Reported measurements

Cu2HgI4 (I-42m, 14 atoms per cell, 298 K, powder neutron diffraction) was studied experimentally, and its cell volume V equals 450.1 Å³.

As measured, FeHO2 (Pnma, Z = 4, 295 K) is found to have a cell volume V of 138.6 Å³.

MnHg (Pm-3m, Z = 1, diffraction) was studied experimentally, and its cell volume V equals 36.76 Å³.

As measured, K4Na2H18PdI2O20 (P-1, 47 atoms per cell, diffraction) is found to have a cell volume V of 505.2 Å³.

ZrC (Fm-3m, Z = 4, polycrystal, 97.3% dense, XRD with Si internal standard) was studied experimentally, and its cell volume V equals 103.6 Å³.

Nb3Os (A15, Pm-3n, 8 atoms per cell) was studied experimentally, and its cell volume V equals 134.3 Å³.

Be22Re (cubic ZrZn22 type, Fd-3m, 184 atoms per cell, 300 K, powder x-ray diffraction) was studied experimentally, and its cell volume V equals 1548 Å³.

As measured, BaSO4 (Pnma, 24 atoms per cell, 293 K, diffraction) is found to have a cell volume V of 346.6 Å³.

CoV2O4 (spinel, Fd-3m, Z = 8, polycrystal) was studied experimentally, and its cell volume V equals 592.9 Å³.

As measured, Zn2SnO4 (spinel, Fd-3m, 56 atoms per cell, inverse spinel) is found to have a cell volume V of 658.5 Å³.

As measured, Cu2ZnGeSe4 (stannite, I-42m, 16 atoms per cell, 300 K) is found to have a cell volume V of 349.6 Å³.

Gd2O2Se (hexagonal La2O3 type, P-3m1, Z = 1) was studied experimentally, and its cell volume V equals 89.04 Å³.

As measured, HoMn2 (C14, P63/mmc, 12 atoms per cell, X-ray diffraction) is found to have a cell volume V of 213.5 Å³.

As measured, Al4C4Si (hexagonal, P63mc, Z = 2) is found to have a cell volume V of 201.6 Å³.

As measured, V2P2PbO14 (P212121, Z = 4, 293 K, diffraction) is found to have a cell volume V of 1032 Å³.

As measured, K7Bi2B15PbO30 (R32, hexagonal axes, 165 atoms per cell, 296 K, diffraction) is found to have a cell volume V of 2295 Å³.